Calculated properties

Within r2SCAN+U, TiCl3 (titanium(III) chloride) (P-1) is found to have a largest atomic moment of 0.79 μB, a magnetisation of 0.00 T and a lead of parallel spins over the best other order of -33 meV per magnetic atom.
Within r2SCAN+rVV10, GdPb4Te5 (C2/m) (remark: the magnetic order is undecided) is found to have a largest atomic moment of 6.94 μB, a magnetisation of 0.23 T, a size of the spin polarisation at Fermi level of 25 % and a lead of parallel spins over the best other order of 1 meV per magnetic atom.
Within r2SCAN+U, TiNiNa2O4 (Pmma) is found to have a largest atomic moment of 1.67 μB, a magnetisation of 0.00 T and a lead of parallel spins over the best other order of -36 meV per magnetic atom.
Na2Cd3Mo3F18 (C2) was studied in r2SCAN+U (remark: the magnetic order is undecided), where its largest atomic moment equals 1.72 μB, its magnetisation equals 0.00 T and its lead of parallel spins over the best other order equals 0.0 meV per magnetic atom.
Within DFT (PBE), fcc cobalt is found to have a largest atomic moment of 1.72 μB, a magnetisation of 1.76 T, a size of the spin polarisation at Fermi level of 75 % and a lead of parallel spins over the best other order of 88 meV per magnetic atom. Experiment gives it a saturation magnetisation of 1.759 T (γ). Experiment gives Co (cubic close-packed (fcc), nanocrystalline, Fm-3m) an ordered moment of 1.8 μB (film, 21.6 nm, for Co, 300 K, SQUID magnetometry).
Within r2SCAN+U, V9O10 (P-1) is found to have a largest atomic moment of 2.15 μB, a magnetisation of 0.00 T and a lead of parallel spins over the best other order of -239.6 meV per magnetic atom.
OsCoTi2 (Fm-3m) was studied in DFT (r2SCAN), where its largest atomic moment equals 1.46 μB, its magnetisation equals 0.20 T, its size of the spin polarisation at Fermi level equals 56 % and its lead of parallel spins over the best other order equals 28.1 meV per magnetic atom.
Within r2SCAN+rVV10, BiMnO3 (bismuth manganite) (R3c) is found to have a largest atomic moment of 3.40 μB, a magnetisation of 0.77 T, a size of the spin polarisation at Fermi level of 100 % and a lead of parallel spins over the best other order of 95 meV per magnetic atom. Experiment gives BiMnO3 (monoclinic distorted perovskite, C2/c) a saturation moment per atom of 0.72 μB (ceramic, 5 K, magnetometry). Experiment gives BiMnO3 (monoclinic perovskite, C2) an ordered moment of 3.2 μB (for Mn, 20 K, neutron powder diffraction).
BaFeAlO4 (Pm) was studied in r2SCAN+U, where its largest atomic moment equals 3.73 μB, its magnetisation equals 0.00 T and its lead of parallel spins over the best other order equals -101 meV per magnetic atom.
Within DFT (r2SCAN), Ti4FeSi3 (I4/mcm) is found to have a largest atomic moment of 2.44 μB, a magnetisation of 0.00 T, a size of the spin polarisation at Fermi level of 0.0 % and a lead of parallel spins over the best other order of -24 meV per magnetic atom.
Within DFT (r2SCAN), Mn3Ge2Sb (P63/mmc) is found to have a largest atomic moment of 3.53 μB, a magnetisation of 1.05 T, a size of the spin polarisation at Fermi level of 11 % and a lead of parallel spins over the best other order of 83.2 meV per magnetic atom.
Within DFT (r2SCAN), CdCo3N (Pm-3m) is found to have a largest atomic moment of 1.25 μB, a magnetisation of 0.78 T, a size of the spin polarisation at Fermi level of 49 % and a lead of parallel spins over the best other order of 46 meV per magnetic atom.
Within r2SCAN+U, Fe5Sc3O12 (Ia-3d) (remark: the magnetic order is undecided) is found to have a largest atomic moment of 3.95 μB, a magnetisation of 0.27 T and a lead of parallel spins over the best other order of -193.3 meV per magnetic atom.
Ti3Al (trititanium aluminide) (Fm-3m) was studied in DFT (LDA), where its largest atomic moment equals 0.52 μB, its magnetisation equals 0.19 T, its size of the spin polarisation at Fermi level equals 17 % and its lead of parallel spins over the best other order equals 12 meV per magnetic atom.
Os2Zr2Ba3O12 (Pn-3m) was studied in hybrid DFT (HSE06), where its largest atomic moment equals 1.38 μB, its magnetisation equals 0.00 T and its lead of parallel spins over the best other order equals -83 meV per magnetic atom.
Within r2SCAN+rVV10, CsCl-type RhMn is found to have a largest atomic moment of 3.67 μB, a magnetisation of 1.77 T, a size of the spin polarisation at Fermi level of 70 % and a lead of parallel spins over the best other order of 5 meV per magnetic atom. As measured, RhMn (tetragonal CuAu (L1_0) type, P4/mmm) has an ordered moment of 2.3 μB (for Mn, 77 K, neutron diffraction).
Within DFT (r2SCAN), OsMgPb2O6 (I4/m) (remark: the magnetic order is undecided) is found to have a largest atomic moment of 0.84 μB, a magnetisation of 0.00 T, a size of the spin polarisation at Fermi level of 0.0 % and a lead of parallel spins over the best other order of -3 meV per magnetic atom.
Within DFT (r2SCAN), CoO2 (I4/m) is found to have a largest atomic moment of 0.65 μB, a magnetisation of 0.00 T and a lead of parallel spins over the best other order of -2.8 meV per magnetic atom.
KMnF4 (potassium tetrafluoromanganate(III)) (P2/c) was studied in r2SCAN+rVV10 (remark: the magnetic order is undecided), where its largest atomic moment equals 3.18 μB, its magnetisation equals 0.00 T and its lead of parallel spins over the best other order equals 0.0 meV per magnetic atom. As measured, KMnF4 (phase not stated) has an ordered moment of 2.83 μB (for Mn, 1.5 K, neutron powder diffraction).
CoFe4Zr (F-43m) was studied in DFT (r2SCAN), where its largest atomic moment equals 2.60 μB, its magnetisation equals 1.59 T, its size of the spin polarisation at Fermi level equals 61 % and its lead of parallel spins over the best other order equals 162 meV per magnetic atom.
Within DFT (r2SCAN), Mn5Ge3N8 (P1) is found to have a largest atomic moment of 3.71 μB, a magnetisation of 0.00 T and a lead of parallel spins over the best other order of -182 meV per magnetic atom.
MnBr (manganese monobromide) (C2/m) was studied in r2SCAN+U+rVV10, where its largest atomic moment equals 4.50 μB, its magnetisation equals 0.00 T and its lead of parallel spins over the best other order equals -188.2 meV per magnetic atom.
Within r2SCAN+rVV10, EuPF6Cl (P6_3/mmc) (remark: the magnetic order is undecided) is found to have a largest atomic moment of 6.82 μB, a magnetisation of 0.62 T and a lead of parallel spins over the best other order of 0.0 meV per magnetic atom.
Within DFT (r2SCAN), CoV2H6 (Immm) is found to have a largest atomic moment of 1.31 μB, a magnetisation of 0.00 T and a size of the spin polarisation at Fermi level of 0.0 %.
Within DFT (r2SCAN), NaTcO5As (C2/c) is found to have a largest atomic moment of 1.41 μB, a magnetisation of 0.00 T and a lead of parallel spins over the best other order of -256 meV per magnetic atom.
Within DFT (PBE), OsV (Pm-3m) is found to have a largest atomic moment of 0.10 μB, a magnetisation of 0.04 T, a size of the spin polarisation at Fermi level of 7 % and a lead of parallel spins over the best other order of 0.0 meV per magnetic atom.
Within DFT (PBE), VMnOF4 (Cc) is found to have a largest atomic moment of 3.99 μB, a magnetisation of 0.00 T and a lead of parallel spins over the best other order of -7.9 meV per magnetic atom.
Fe8Ge3O16 (P1) was studied in r2SCAN+U, where its largest atomic moment equals 3.92 μB, its magnetisation equals 0.00 T and its lead of parallel spins over the best other order equals -88 meV per magnetic atom.
V14OsSb (R-3m) was studied in DFT (r2SCAN), where its largest atomic moment equals 0.79 μB, its magnetisation equals 0.00 T and its size of the spin polarisation at Fermi level equals 0.0 %.
Within r2SCAN+U, CoBaSi2O6 (Fdd2) (remark: the magnetic order is undecided) is found to have a largest atomic moment of 2.48 μB, a magnetisation of 0.22 T and a lead of parallel spins over the best other order of 0.0 meV per magnetic atom.
LaTc3Si2 (P6/mmm) was studied in DFT (r2SCAN), where its largest atomic moment equals 0.60 μB, its magnetisation equals 0.22 T, its size of the spin polarisation at Fermi level equals 7 % and its lead of parallel spins over the best other order equals 3.7 meV per magnetic atom.
Within DFT (r2SCAN), Li3FeF6 (R-3) is found to have a largest atomic moment of 4.02 μB, a magnetisation of 0.00 T and a lead of parallel spins over the best other order of -1 meV per magnetic atom.